First-principles data

orthorhombic Tl₂GeClBr₃ in Immm; GAM; calculated Eg (direct) 1.607 eV
trigonal ZnH(OH) in P3m1; DD-r²SCANH with spin-orbit coupling; DD-r²SCANH Eg(min. direct) − Eg(fundamental) 1.78 eV
tetragonal Nb₂FePdSn₂ in I4̄2d, hole-type charge carriers; HSE06+SOC; S (300 K, doping 1e+18 cm⁻³) 639 μV K⁻¹; S (300 K, doping 1e+19 cm⁻³) 441 μV K⁻¹; S (300 K, doping 1e+20 cm⁻³) 246 μV K⁻¹; S (300 K, doping 1e+21 cm⁻³) 80 μV K⁻¹
monoclinic CsLiSO₃·2H₂O in Cm; r²SCAN+rVV10; ΔEf -1.51 eV atom⁻¹
orthorhombic WO₃ in P2₁2₁2₁, hole-type charge carriers; r²SCAN+SOC; S (300 K, doping 1e+18 cm⁻³) 710 μV K⁻¹; S (300 K, doping 1e+19 cm⁻³) 512 μV K⁻¹; S (300 K, doping 1e+20 cm⁻³) 315 μV K⁻¹; S (300 K, doping 1e+21 cm⁻³) 132 μV K⁻¹
monoclinic Hf₆C₅ in C2/m, (131) facet, Hf₆C₅-terminated, with Hf₆C₅ beneath; r2SCAN; surface energy per unit area 2.00 J/m²
monoclinic MnWO₄ in P2/c; PBEsol; average volume per atom 11.2 Å^3/atom; vs experiment: volume 11.50 Å³/atom (diffraction)
rhombohedral Sb₄S₃SeTe₂ in R3m, shear strain of +3.6% between the [112̄0] and [11̄00] directions; r²SCAN+D3(BJ)-ATM; calculated Eg (direct) 0.273 eV
orthorhombic Cd₃BeO₄ in Pmn2₁; HSE06; calculated minimum direct band gap 1.84 eV; calculated fundamental gap including spin–orbit effects 1.84 eV
DyNiGe in Pnma; r2SCAN; dysprosium 5d density of states at the Fermi energy per eV per dysprosium atom 0.49; nickel 3d density of states at the Fermi energy per eV per nickel atom 0.63; germanium 4s density of states at the Fermi energy per eV per germanium atom 0.020; germanium 4p density of states at the Fermi energy per eV per germanium atom 0.43
tetragonal Mg₂Sc₂Cu in I4/mmm; r2SCAN; DOS within ~0.2 eV of EF 0.610 states/eV per atom; modulus of rigidity (Hill average) 34.36 GPa; polycrystalline Young's modulus (Hill) 86.13 GPa; elastic stiffness c11 106.9 GPa; elastic stiffness c12 32.57 GPa; elastic stiffness c13 48.01 GPa
monoclinic HgZn₂CdSSe₃ in Cm, (001) biaxial strain, ε = +0.75%; HSE06; largest Zn–ligand distance in the first coordination shell 2.493 Å; out-of-plane strain ε⊥ for the (001) orientation -0.818 %
monoclinic Ag₂SbInTe₄ in C2; PBEsol (remark: doubtful: it relaxed to a cell whose proportions differ from the given one's by over 8%); harmonic average of the effective mass of holes over crystal directions 0.615 m₀
tetragonal Cs₃MnI₅ in I4/mcm; r²SCAN+U+rVV10; average phonon frequency of the Cs atoms 50 1/cm; average phonon frequency of the Mn atoms 161 1/cm; average phonon frequency of the I atoms 60 1/cm
cubic Li₂RhGa in F4̄3m, (001) biaxial strain, ε = -1.2%; HSE06; average volume per atom 13.1 Å^3/atom; vs experiment: unstrained Li2RhGa (F-43m): volume 13.72 Å³/atom (diffraction)
cubic Ga₄Sb₃As in P4̄3m, O on the As site (O_As), in the growth environment that most promotes this defect; r²SCAN+rVV10 with HSE06 band edges; formation energy at the VBM for charge state +1 2.83 eV; formation energy at the VBM for charge state 0 3.06 eV; formation energy at the VBM for charge state -1 3.36 eV